First-principles data

Formula  Symmetry  System  Functional  Remark  Result  observed
perovskite FeTiO3  Pnma  -  HSE  not the ground state  calculated E_gap 1.65 eV  -
C8H24Ge2InP  P-1  -  r²SCAN+rVV10  -  C 2p orbital occupancy per atom 3.6; occupied C 2p band center relative to the valence band maximum -4.08 eV; P 3p orbital occupancy per atom 3.8; occupied P 3p band center relative to the valence band maximum -1.64 eV; H 1s orbital occupancy per atom 0.6; occupied H 1s band center relative to the valence band maximum -4.74 eV  -
tetragonal Ba5Bi3F  I4/mcm, No. 140  -  r²SCAN+rVV10  -  calculated minimum vertical band gap in the presence of SOC 0.54 eV  -
tetragonal K4AuO4  I4/m, No. 87  -  r²SCAN  -  energy above the convex hull 57 meV atom⁻¹; cohesive energy per atom 3.13 eV per atom; crystallographic density Dx 4.19 g/cc; formation energy per atom including spin-orbit coupling -1.127 eV per atom  -
rhombohedral YMg2Cr3S8  R-3m, No. 166  -  r²SCAN  -  root-mean-square displacement of Y along one axis at 298 K 0.099 Å; root-mean-square displacement of Mg along one axis at 298 K 0.097 Å; root-mean-square displacement of Cr along one axis at 298 K 0.080 Å; root-mean-square displacement of S along one axis at 298 K 0.088 Å  -
monoclinic Y6Sn2TeSe3  C2/m, No. 12  -  r²SCAN+rVV10  metallic, and in good metals electrons carry most of the heat  bulk/shear modulus ratio 1.65; compressional wave velocity 4.60 km/s; transverse sound velocity 2.66 km/s; Debye-averaged speed of sound 2.96 km/s; TD 294 K; glass limit of κ_lat 0.62 W m-1 K-1  -
orthorhombic Ca3Pd3In  Cmcm, No. 63  -  r²SCAN  -  zz component of the In electric-field-gradient tensor in its principal axis system 18.6 ×10²¹ V/m²; η of the EFG at In 0.27; In quadrupolar coupling constant CQ (absolute value) 347 MHz; In NQR frequency ν_NQR (highest line) 57.4 MHz  -
Sr3BN3  P4/mmm  B on N's site, site 2g at 0 0 0.34  r²SCAN with HSE06 band edges  further charges may be stable  number of unpaired electrons in the -1 charge state 1; number of unpaired electrons in the -2 charge state 0.00  -
AlSb (110)/BeSe (110) interface  -  -  r²SCAN+rVV10 with HSE06 band edges  -  VBO (AlSb relative to BeSe) 1.07 eV; CBO (AlSb relative to BeSe) -0.71 eV  -
Os (0001)/1L-WSSe (Se side down)  -  -  r²SCAN+rVV10  -  work per unit area to rigidly separate the interface 1.22 J m⁻²; interface distance d 2.51 Å; contact work function 5.36 eV; vacuum level shift on adding the 2D layer -0.533 eV  -
cubic CaRhCu4  F-43m, No. 216  -  r²SCAN  -  C11 181 GPa; C12 94.3 GPa; C44 53.4 GPa  -
rhombohedral Ba3Pd2Ag7  R-3m, No. 166  -  r²SCAN  -  Drude plasma energy ħΩ_p 3.48 eV; root mean square (RMS) electron velocity on the Fermi surface 4.60 ×10⁵ m/s; ρ0 × λ 20.6 ×10⁻¹⁶ Ω m²; ħω_p,min 3.36 eV; maximum plasma frequency 3.71 eV; resistivity scaling figure of merit ρλ for the best axis 18.4 ×10⁻¹⁶ Ω m²  -
tetragonal Y4IrAu3  P4/mmm, No. 123  -  r²SCAN  -  interband imaginary permittivity ε″ at 3 eV 7.7; interband imaginary permittivity ε″ at 5 eV 8.4  -
LaZrRh  P4/nmm  -  r²SCAN  metallic, and in good metals electrons carry most of the heat  bulk/shear modulus ratio 4.08; compressional wave velocity 3.94 km/s; transverse sound velocity 1.69 km/s; Debye-averaged speed of sound 1.91 km/s; TD 196 K; glass limit of κ_lat 0.48 W m-1 K-1  -
Mg2Sc6O  Fm-3m  at 1.5 GPa  HSE  -  calculated E_gap 0.00 eV  -
AgTl2VCl6  -  (10-10) slab, about 12 Å thick (on the ordered crystal's own axes), with Br for the outermost Cl  HISS  -  magnetic moment per atom 0.20 μB per atom  -
CoSiO3 orthopyroxene  -  -  r²SCAN+U  -  volume 10.6 Å³/atom  volume 10.62 Å³/atom (diffraction)
rutile SnO2  -  S_O defect  r²SCAN with HSE06 band edges  -  (1+/0) thermodynamic transition level above the valence band edge 1.13 eV; (1+/0) thermodynamic transition level below the conduction band edge 1.71 eV  -
monoclinic Ca4Te3Br2  C2/m, No. 12  -  r²SCAN+rVV10 shifted to the HSE06 gap  -  direct absorption edge (α = 1 μm⁻¹) 3.41 eV; calculated absorption onset relative to the band gap 0.44 eV; direct absorption edge (α = 10 μm⁻¹) 3.74 eV; optical absorption coefficient for vertical transitions at a wavelength of 589 nm 0.00 per μm; ideal PCE at 0.5 μm absorber thickness (direct transitions only) 1.5 %  -
TaNi6Ga  P4/mmm  Nb substituting for Ta, 1 in 4  HSE  doubtful: the average over energy may be far from the value at the Fermi level itself, and can even change the other way  average DOS within approximately ±0.4 eV of the Fermi level 0.165 states/eV per atom  -
Bi6HfO8(PO4)2  C2  Al on Hf's site  r²SCAN with HSE06 band edges  -  number of unpaired electrons in the +1 charge state 0.00; number of unpaired electrons in the 0 charge state 1; number of unpaired electrons in the -1 charge state 0.00  -
monoclinic LaAg3P2S8  C2/c, No. 15  V_La defect, in the growth that favours it most  r²SCAN with HSE06 band edges  -  formation energy for EF in the middle of the band gap 0.52 eV  -
hexagonal Ba3Co(CN)3  P63/m, No. 176  -  r²SCAN  -  ε(0) 13.9  -
YNiRuP2  I-4m2  -  r²SCAN  -  volume 14.8 Å³/atom  -
monoclinic Li2ZnGeO4  Pc, No. 7  -  r²SCAN  signs depend on the cell's orientation  EO coefficient r11 -1.44 pm/V; EO coefficient r31 0.70 pm/V; EO coefficient r53 0.56 pm/V; EO coefficient r21 0.45 pm/V; EO coefficient r62 0.32 pm/V; EO coefficient r13 -0.31 pm/V  -
orthorhombic CaAg2AlSe4  I222, No. 23  -  PET-OMat-S (machine-learned potential)  without LO-TO splitting  maximum zone-center phonon frequency (no LO-TO splitting) 342 cm^-1  -
trigonal Sr3Al2TaO9  P-3m1, No. 164  -  r²SCAN  -  shear modulus of elasticity 109 GPa; Young modulus 272 GPa; negative ratio of transverse to axial strain 0.25; crystallographic density Dx 6.15 g/cc; inverse volume compressibility 180 GPa; universal anisotropy factor AU 0.09  -
AgBr (111)/La2O2S (0001) interface  -  -  r²SCAN+rVV10 with HSE06 band edges  -  VBO (AgBr relative to La2O2S) 0.0619 eV; CBO (AgBr relative to La2O2S) -2.08 eV  -
La3Ga4Cl  I4/mcm  -  HSE06+SOC  -  undoped Seebeck coefficient at 300 K in the density-of-states scattering model 14 uV/K; undoped Seebeck coefficient at 600 K in the density-of-states scattering model 20 uV/K; undoped Seebeck coefficient at 900 K in the density-of-states scattering model 23 uV/K  -
tetragonal DyPdCuSi2  I-4m2, No. 119  -  r²SCAN  -  shear modulus of elasticity 68 GPa; Young modulus 176 GPa  -
orthorhombic Tb3Cu4Si4  Immm, No. 71  -  r²SCAN  -  interband imaginary permittivity ε″ at 3 eV 17; interband imaginary permittivity ε″ at 5 eV 10  -
tetragonal ZnFe2F6  P42/mnm, No. 136  -  r²SCAN+U shifted to the HSE06 gap  -  ordinary refractive index at 589 nm 1.55; RI at 589 nm (along c) 1.56  -